Computed values

compound, space group, case, method, remark, result, measured
P1 Rh1 Se1, P213, -, DFT-r2SCAN, -, formation energy per atom -0.74 eV per atom, -
Mg4 Sr1 Y3, P4/mmm, -, DFT-r2SCAN, -, formation energy per atom -0.06 eV per atom, -
Ba2 Cu1 Ge2 O7, P-421m, "P incorporated on the O sublattice (PO) (next to 2 Ge), 1 of 28 replaced", DFT-HSE06, doubtful, calculated max. energy gap near EF 2.124 eV, -
a-Ge0.8Ga0.2O1.9 on a GaN substrate, -, -, r2SCAN with hybrid band edges, a learned potential made the glass, hole tunneling barrier 2.062 eV, -
Br1 I1 La1 O2 Y1, Imm2, -, r2SCAN+D3(BJ), -, La–neighbour distance averaged over the 4 closest atoms 2.390 Å, -
Al1 In1 S3, -, atomically thin sheet, HISS, -, electron affinity 4.27 eV, -
LaNi4Au, F-43m, -, DFT-r2SCAN, -, Ni spin moment magnitude (with SOC) 0.48 μB; spin contribution to the total magnetic moment with SOC 1.61 μB per formula unit, -
As1 Bi1 Ca2 O6, Cmc21, Sn incorporated on the Bi sublattice (SnBi), r2SCAN with HSE06 band edges, -, "ZPL energy for hole capture by the -1 charge state 2.39 eV; relaxation energy E_rel (hole capture, initial charge -1) 1.06 eV; average phonon energy ⟨ħω⟩ for hole trapping at a defect of charge -1 51 meV; lower bound on the Huang–Rhys factor S for hole capture in charge state -1 20.7; classical hole capture barrier (q = -1) 0.42 eV; emission peak energy for radiative hole capture in charge state -1 1.33 eV", -
Ir2AuGa2, P4/mbm, -, DFT-r2SCAN, -, electron occupation of the 5d subshell per iridium atom 8.1; barycentre of the filled part of the Ir 5d band referenced to the Fermi energy -2.72 eV; electron occupation of the 5d subshell per gold atom 9.6; barycentre of the filled part of the Au 5d band referenced to the Fermi energy -4.20 eV; electron occupation of the 4s subshell per gallium atom 1.1; barycentre of the filled part of the Ga 4s band referenced to the Fermi energy -7.36 eV, -
Cu2 Hg1 S1 Se3 Si1, Cm, holes, r2SCAN + SOC, "The undoped crystal's own electrons and holes change the coefficient by 10 μV/K or more up to 10¹⁹ per cm³ at 600 K and up to 10²⁰ at 900 K, and the second set's often at heavier doping and lower temperature too. Those values, of which some even have their sign reversed, hang on the gap, and on giving electrons and holes the same relaxation time. r2SCAN usually makes a gap too narrow. HSE06 gives these bands a gap of 1.05 eV", largest ratio of power factor to scattering time at 300 K 18 ×10¹⁰ W/(m K² s); largest ratio of power factor to scattering time at 600 K 54 ×10¹⁰ W/(m K² s); largest ratio of power factor to scattering time at 900 K 76 ×10¹⁰ W/(m K² s), -
Cr1 Fe5 Si2, I4/mmm, -, DFT-PBEsol, doubtful, formation energy per atom -0.30 eV per atom, -
Ba1 F2 O7 Si2 Y2, P-1, "P incorporated on the Si sublattice (PSi), Wyckoff position 2i (0.37, 0.75, 0.57), at the chemical potential limit that most favours the defect", r2SCAN with HSE06 band edges, -, "defect formation energy ΔHD,q (q = +1, EF = EV) -3.27 eV; defect formation energy ΔHD,q (q = -1, EF = EV) 7.48 eV; defect formation energy ΔHD,q (q = -2, EF = EV) 13.34 eV; defect formation energy ΔHD,q (q = -3, EF = EV) 19.15 eV", -
Mn1 Na2 Sc1 Te4, P2/m, -, DFT-HSE06, -, calculated band gap in one spin channel 1.63 eV, -
CaTiPd2Bi2, I-42d, (001) surface, DFT-r2SCAN, may be polar, surface energy σ 1.02 J/m2, -
Cl6 Cr1 Ge1 Tl1, P312, -, r2SCAN+U+rVV10 shifted to the HSE06 gap, -, "calculated energy difference ΔE (absorption onset minus band gap) 0.11 eV; E_onset (direct absorption, α = 10/μm) 3.67 eV; coefficient of direct absorption for 589 nm light 0.00 per μm; photovoltaic efficiency limit of a 0.5 μm film from direct optical transitions 6.0 %", -
As2 Ca1 La1 Ni2, P-3m1, -, DFT-r2SCAN, -, unscreened Drude plasma energy 3.34 eV; lowest unscreened intraband plasma energy over electric-field directions 0.56 eV; energy of the lowest-lying plasmon 14.20 eV; solar absorptance αs (opaque) 53 %; daylight transmittance of a 10 nm film 40 %; spectral width of the indefinite-permittivity range 0.05 eV, -
A15 V3Si, Pm-3n, -, DFT-PBEsol, -, bulk modulus B 211 GPa, bulk modulus = 171 GPa (300 K)
Mo1 O6 Sc1 Sn1, P42nm, -, r2SCAN+U, -, mh* (ab plane) 7.8 m0; c-axis hole effective mass 9.7 m0, -
Br4 Li2 Sn1, C2/m, -, r2SCAN+rVV10, -, ⟨q_Bader⟩(Li) 0.91 e; ⟨q_Bader⟩(Sn) 1.21 e; ⟨q_Bader⟩(Br) -0.75 e, -
N3 Sc2 Y1, Immm, -, DFT-r2SCAN, -, most intense Raman peak 351 1/cm; strongest Raman peak area as % of total spectral area 51; scattering efficiency of the strongest Raman line 300 ×10⁻⁹ per cm per sr; Raman efficiency (total) 580 ×10⁻⁹ per cm per sr; average electronic permittivity εel 10.20, -
Ho3 Pt1, Pnma, "(010) slab, Ho termination above HoPt", DFT-r2SCAN, -, half the trace of the surface stress tensor (tensile positive) 0.2 N/m, -
ScNi2B2, C2/c, -, DFT-PBEsol, -, bulk modulus B 168 GPa, -
H6 Mg2 Na2 Ni1, Pnma, "(100) slab, 2 H termination above Na, from the bulk band edges", DFT-r2SCAN, -, surface electron affinity 1.45 eV, -
NbGe3, P21/c, -, DFT-r2SCAN, -, cell volume per atom 19.0 Å³ per atom, -